Computed values

## orthorhombic Ge3O4(100) (Pbam, orthorhombic), top layer GeO, then O, from the bulk band edges
HSE06 results
CBM depth below vacuum: 3.7 eV

## monoclinic PtCoGe2 (P21/m, monoclinic)
r²SCAN results
optical absorption per unit volume of a small spherical particle in water between 400 and 700 nm: 11 μm²/μm³
optical absorption per unit volume of a small spherical particle in water between 700 and 1350 nm: 3.3 μm²/μm³

## monoclinic PtLa3Si3 (C2/m, monoclinic)
r²SCAN results
density of states at the Fermi energy: 0.40 per eV per atom

## YNiF5 (C2/c), (100) surface, 8.1 Å film
LDA+U results
remark: not the ground state
maximum local spin moment: 1.778 μB

## Ba6Os2ON6 (R-3)
r²SCAN results
rms atomic displacement of barium per Cartesian direction at 0 K: 0.041 Å
rms atomic displacement of osmium per Cartesian direction at 0 K: 0.032 Å
rms atomic displacement of oxygen per Cartesian direction at 0 K: 0.067 Å
rms atomic displacement of nitrogen per Cartesian direction at 0 K: 0.070 Å

## Ca2Au2Sn3 (C2/m)
r²SCAN results
density of states at the Fermi level with spin-orbit coupling: 0.47 per eV per atom

## hexagonal WH (P63/mmc, hexagonal), -4.5% biaxial strain in the (0001) plane, other dimensions held
MACE-MPA-0 (machine-learned potential) results
lowest zone-centre optic mode frequency (negative when imaginary): 121.6 1/cm

## monoclinic CuRuLa2 (P21/m, monoclinic)
r²SCAN results
L* value: 82
redness (a*): -1
b* (CIELAB color): -1
CIELAB chroma C*: 1

## trigonal Al3AgCo2 (P3m1, trigonal)
TPSS results
remark: doubtful: the run may have ended in a false, metastable or unconverged electronic or spin state
net magnetization: 0.1 μ_B/atom

## Mn4Co2Bi (Cmcm)
r²SCAN results
bulk modulus: 46 GPa

## monoclinic NaCsGe2O5 (P21/c, monoclinic)
HSE06 results
computed minimum direct band gap: 4.92 eV
computed band-gap energy (incl. SOC): 4.92 eV
mass density: 4.06 g/cm^3
decomposition energy (negative if stable): 7 meV per atom

## WMn4Al (F-43m)
MACE-MPA-0 (machine-learned potential) results
ΔE_f: -0.2 eV/atom

## cubic SnCoAu2 (F-43m, cubic)
optPBE-vdW results
lowest zone-centre optic mode frequency (negative when imaginary): 82.63 1/cm

## trigonal VInRbBr6 (P-31c, trigonal)
r2SCAN+U+rVV10 shifted to the HSE06 gap results
computed offset of the absorption onset above the band gap: 0.19 eV
direct optical absorption onset E_onset at 10 μm⁻¹: 2.91 eV
α_dir(589 nm): 0.00 per μm
maximum theoretical PV efficiency for a 0.5-micrometer-thick absorber (direct absorption only): 4.4 %

## orthorhombic Zn3BeSeTe3 (Pmm2, orthorhombic)
GGA-PBEsol results
average high-frequency dielectric constant: 8.363
orientationally averaged refractive index in the long-wavelength limit: 2.892

## zinc-blende CdSe (F-43m, cubic)
MN15 results
computed band gap: 2.5 eV
measured: band gap = 1.67 eV (zincblende)

## tetragonal BiPd5Te (P4/mmm, tetragonal)
r²SCAN results
number of electrons in occupied 4d states per Pd atom: 9.4
centroid of the occupied Pd 4d PDOS (E_F = 0): -2.87 eV
number of electrons in occupied 6s states per Bi atom: 1.7
centroid of the occupied Bi 6s PDOS (E_F = 0): -11.42 eV
number of electrons in occupied 6p states per Bi atom: 3.1
centroid of the occupied Bi 6p PDOS (E_F = 0): -4.11 eV

## rhombohedral ordered In1.5Al0.5O3 (R-3, rhombohedral)
r²SCAN results
K/G: 2.31
longitudinal sound velocity: 6.60 km/s
shear sound velocity: 3.46 km/s
average speed of sound: 3.87 km/s
Debye temperature: 505 K
theoretical minimum κ_L: 1.4 W/m-K

## rhombohedral InTlMg2 (R-3m, rhombohedral)
r²SCAN results
mean Bader charge on magnesium atoms: 1.40 e
mean Bader charge on thallium atoms: -1.38 e
mean Bader charge on indium atoms: -1.43 e

## lithiotantite (Ta3LiO8), at 600 K
r²SCAN results
lattice thermal conductivity along the a axis within a single 100 nm grain: 1.7 W/m-K
single-grain lattice thermal conductivity κ_l (b axis, 100 nm grain): 2.1 W/m-K
lattice thermal conductivity along the c axis within a single 100 nm grain: 1.5 W/m-K

## Cs2SbOF5 (I4mm), on the lattice of Cs2BiOF5
r²SCAN results
mean nearest-neighbour distance: 2.212 Å
Sb-site bond length averaged over the 6 nearest neighbours: 1.934 Å

## rhombohedral Mn2PdCo (R-3m, rhombohedral)
HSE06 results
remark: doubtful
volume per atom: 15 Å^3/atom

## tetragonal Mo2Ge3 (P-4c2, tetragonal)
r²SCAN results
remark: the magnetic order is undecided
largest site-resolved magnetic moment: 0.41 μB
J_s: 0.00 T
spin polarization ratio at the Fermi energy (absolute value): 0.00 %
min(E_non-FM) − E_FM: -0.3 meV per magnetic atom

## TbSF (P4/nmm), electrons
HSE06 results
thermopower at 300 K for a doping level of 1e+18 cm⁻³: -379 μV/K
thermopower at 300 K for a doping level of 1e+19 cm⁻³: -191 μV/K
thermopower at 300 K for a doping level of 1e+20 cm⁻³: -57 μV/K

## tetragonal Ru2WGe (P4/mmm, tetragonal)
r²SCAN results
volume per atom: 14 Å^3/atom

## high-temperature BaSiO3, at 6 GPa
r²SCAN results
electron effective mass m*: 0.43 m_e

## BaFe(AsO4)2 (C2/m)
r2SCAN+U results
energy gain ΔE of the lowest spin order identified, collinear or noncollinear, vs. the candidate's own order: 0.0 meV per magnetic atom
stabilisation energy of non-collinear magnetic order at fixed crystal structure: 0.0 meV per magnetic atom
noncollinear stabilization energy relative to the most stable collinear configuration: 0.0 meV per magnetic atom
energy gain of noncoplanar order over the lowest coplanar or collinear state: 0.0 meV per magnetic atom
stabilisation of the most favourable collinear or non-collinear magnetic structure with respect to FM: 11 meV per magnetic atom
net magnetization μ₀M with unconstrained spin directions: 0.00 T

## olivine CoPO4
r2SCAN+U results
net magnetization: 0.0 μ_B/atom

## monoclinic Zr2NpK2S6 (C2/m, monoclinic)
r2SCAN+rVV10 results
density of states at the Fermi level with spin-orbit coupling: 0.39 per eV per atom

## SbSeI (Pnma)
optB86b-vdW results
remark: without LO-TO splitting
highest Γ-point phonon frequency: 203 1/cm
measured: SbSeI (Pnma): highest zone-centre phonon = 207 cm⁻¹ (film, Raman)

## rhombohedral Al7Mg6 (R-3m, rhombohedral)
anisotropic Eliashberg theory in r2SCAN results
anisotropic Migdal–Eliashberg critical temperature T_c calculated with r²SCAN: 0.4 K

## monoclinic HfBaSb2O8 (C2/m, monoclinic), +1.5% biaxial strain in the (001) plane, other dimensions held
MACE-MPA-0+D3(BJ) (machine-learned potential) results
strain energy: 3.082 meV per atom
avg. in-plane stress (+ = tension): 1.833 GPa